DFT results

compound	space group	functional	remark	ΔH_f [eV atom⁻¹]	expt.
rhombohedral CuGaO3	R3c	DFT-r2SCAN	-	-1.30	-
orthorhombic B4Ta2V	Immm	DFT-r2SCAN	-	-0.80	-
HgCd3Te4	Pmm2	DFT-PBEsol	-	-0.32	-
trigonal In4S5Se	P3m1	r2SCAN+rVV10	-	-0.73	-
Cu8Al4CrGeO14	Cm	DFT-r2SCAN	-	-1.84	-
hexagonal AsCZr2	P63/mmc	DFT-r2SCAN	-	-1.14	-
triclinic Ag8HoLa7O16	P-1	r2SCANh	-	-2.40	-
trigonal CdMnS2	P3m1	DFT-r2SCAN	-	-0.95	-
Cs6Br5Cl	C2/m	r2SCAN+rVV10	-	-2.06	-
ZrNb2WC4	C2/m	r2SCAN+D3(BJ)+SOC	-	-0.58	-
trigonal F6HgKLi	P312	DFT-PBEsol	-	-1.79	-
rock-salt ILi	-	r2SCAN, corrected for spin-orbit coupling	-	-1.35	formation enthalpy -270.08 kJ/mol, or -1.3996 eV/atom (single crystal, 298.15 K, solution calorimetry)
tetragonal Mg5ScTi4	P4/mmm	PET-OMat-S (machine-learned potential)	-	0.17	-
orthorhombic HfTa2W3	Cmm2	optPBE-vdW	-	0.05	-
tetragonal AgTi2	I4/mmm	DFT-HSE06	-	-0.01	formation enthalpy -6.901 kJ/mol (powder, direct synthesis calorimetry)
Ca3Mg7Zn4	C2/m	DFT-r2SCAN	-	-0.15	-
La2Pt6AlSi	Pmmn	DFT-r2SCAN	-	-1.12	-
orthorhombic Cu2Pt3Ti	Cmmm	DFT-PBEsol	-	-0.58	-
monoclinic BeCaCl5Na	C2/c	r2SCAN+rVV10	-	-2.20	-
rhombohedral InSc2Se	R-3m	WC	doubtful: it includes the strain energy of another functional's geometry	-1.05	-
Ag(NO3)2	C2/c	r2SCAN+rVV10	-	-0.25	-
tetragonal AgAl4IrNi2	I4mm	PET-OMat-S (machine-learned potential)	-	-0.52	-
tetragonal Cd2InLiSe4	I-42m	PET-OMAD-S+D3(BJ) (machine-learned potential)	-	-0.64	-
LiCuPtO4	Imma	DFT-r2SCAN	-	-1.04	-